Task: estimate the PET-MAD corrected by r2SCAN, by thermodynamic integration result for PdIn (P2_13).
Answer: melting temperature 998 K, enthalpy of fusion from a DFT-corrected potential 26.2 kJ/mol and volume change on melting (DFT-corrected potential) 6.8 %
As measured, PdIn (Pm-3m) has a melting point of 1558 K.

Q: What does a learned potential, harmonic, on a structure that the potential relaxed and DFT didn't give for Nb2Sn (Pnma) (element: Sn)?
A: The ω_upper/ω_lower of the lowest phonon gap (MLIP, 1 if none) is 1, the ZPE (MLIP) is 31.1 meV atom⁻¹, the harmonic lattice entropy at 298 K from ML force field phonons is 96.6 J/(mol K), the average vibrational frequency of Sn from a machine-learning potential is 152 1/cm and the 1D u_rms (Sn, 298 K, ML potential) is 0.064 angstrom.

Q: What does PET-OMAD-S (machine-learned potential) give for LiZnN (F-43m)?
A: The isotropically averaged linear thermal expansion coefficient (TEC) at 300 K is 13.65 ppm/K, the Grüneisen coefficient at a temperature of 300 K is 1.512, the Cp(300 K) is 58.41 J/(mol K) and the 298.15 K entropy is 53.52 J/(mol K).

Task: estimate the r2SCAN, harmonic, at constant volume result for K2Na2BaSb2 (R-3m) (element: Ba).
Answer: harmonic vibrational heat capacity at 298 K calculated with r2SCAN 170.8 J/(mol K)